First-principles data

r²SCAN+rVV10 gives BaBeO2 (space group I4/mcm) a modulus of rigidity (G) of 36 GPa and a Young's modulus E of 92 GPa. GGA-PBE predicts that NbTiCSe (space group Pnma, #62) has a modulus of rigidity (G) of 107 GPa and a Young's modulus E of 267 GPa. r²SCAN gives thortveitite-type yttrium disilicate a modulus of rigidity (G) of 62 GPa and a Young's modulus E of 164 GPa. As measured, it has a shear modulus of 65 GPa and a Young's modulus of 188 GPa (beta (type C), ceramic, 300 K, nanoindentation). r²SCAN gives In3NaO2F6 (space group P-3m1, #164) a modulus of rigidity (G) of 28 GPa and a Young's modulus E of 70 GPa. r²SCAN+rVV10 gives Hg2UO4 (space group C2/m) a modulus of rigidity (G) of 31 GPa and a Young's modulus E of 84 GPa. r²SCAN gives HfGeSe (space group P4/nmm) a modulus of rigidity (G) of 78 GPa and a Young's modulus E of 192 GPa. r²SCAN predicts that T2-Al2MgC2 has a modulus of rigidity (G) of 101 GPa and a Young's modulus E of 245 GPa. r²SCAN+rVV10 gives RuFe2V3Sb3 (space group Imm2, #44) a modulus of rigidity (G) of 55 GPa and a Young's modulus E of 141 GPa. r²SCAN+rVV10 predicts that copper(II) chloride (space group Pnnm, #58) has a modulus of rigidity (G) of 15 GPa and a Young's modulus E of 38 GPa. GGA-PBE gives LiYSe2 (space group R-3m) a modulus of rigidity (G) of 24 GPa and a Young's modulus E of 61 GPa. r²SCAN gives AlZrF7 (space group Cmme) a modulus of rigidity (G) of 64.3 GPa and a Young's modulus E of 156 GPa. GGA-PBE gives NiWB (space group Pnma, #62) a modulus of rigidity (G) of 161.4 GPa and a Young's modulus E of 413 GPa. r²SCAN+rVV10 gives GaHgCsF6 (space group Pmmm, #47) a modulus of rigidity (G) of 15 GPa and a Young's modulus E of 41 GPa. r²SCAN predicts that IrPt8 (space group R-3) (no spin) has a modulus of rigidity (G) of 73.5 GPa and a Young's modulus E of 203 GPa. r²SCAN gives PbZn3Rh2Mg2 (space group P6_3/mmc, #194) (without spin polarization) a modulus of rigidity (G) of 20 GPa and a Young's modulus E of 56 GPa. r²SCAN+rVV10 predicts that ZnLiNaBr4 (space group I-4, #82) has a modulus of rigidity (G) of 4.9 GPa and a Young's modulus E of 13.4 GPa. r²SCAN+rVV10 gives Rb5Nb4VO15 (space group P4) a modulus of rigidity (G) of 27 GPa and a Young's modulus E of 70 GPa. r²SCAN gives PdTiSi (space group P-62m, #189) a modulus of rigidity (G) of 85 GPa and a Young's modulus E of 219 GPa. r²SCAN+U gives iron oxyhydroxide (space group P2_12_12_1, #19) a modulus of rigidity (G) of 94 GPa and a Young's modulus E of 234 GPa. r²SCAN gives TlScO2 (space group P63/mmc) a modulus of rigidity (G) of 45 GPa and a Young's modulus E of 120 GPa. GGA-PBE gives Mo2NaKO6 (space group Fm-3m, #225) a modulus of rigidity (G) of 111 GPa and a Young's modulus E of 279 GPa. r²SCAN+rVV10 gives phosphorus pentoxide (space group Cm, #8) a modulus of rigidity (G) of 37 GPa and a Young's modulus E of 92 GPa. Experimentally, P2O5 (amorphous) has a shear modulus of 12.1 GPa and a Young's modulus of 31.4 GPa. r²SCAN gives Pd6PtHg2Tl (space group Cmmm) a modulus of rigidity (G) of 40 GPa and a Young's modulus E of 110 GPa. r²SCAN+rVV10 gives AlPd2NaO6 (space group Cm, #8) a modulus of rigidity (G) of 36 GPa and a Young's modulus E of 92 GPa. r²SCAN+rVV10 predicts that CdAlSbTe (space group R3m) has a modulus of rigidity (G) of 22 GPa and a Young's modulus E of 58 GPa. r²SCAN gives Y2OsIr3B4 (space group C2) a modulus of rigidity (G) of 47 GPa and a Young's modulus E of 132 GPa. r²SCAN+rVV10 predicts that PaCl4F (space group P-1) has a modulus of rigidity (G) of 7 GPa and a Young's modulus E of 18 GPa. r²SCAN predicts that Al2NiHo (space group Cmcm, #63) has a modulus of rigidity (G) of 64.8 GPa and a Young's modulus E of 160 GPa. r²SCAN predicts that delafossite copper aluminum oxide (space group R-3m, #166) has a modulus of rigidity (G) of 89 GPa and a Young's modulus E of 230 GPa. r²SCAN predicts that trigonal potassium hexafluorogermanate has a modulus of rigidity (G) of 17 GPa and a Young's modulus E of 43 GPa. r²SCAN+rVV10 gives Hg2GeSe4 (space group I-4) a modulus of rigidity (G) of 18 GPa and a Young's modulus E of 47 GPa. r²SCAN gives Li4TeO5 (space group I4/m, #87) a modulus of rigidity (G) of 56.4 GPa and a Young's modulus E of 133 GPa.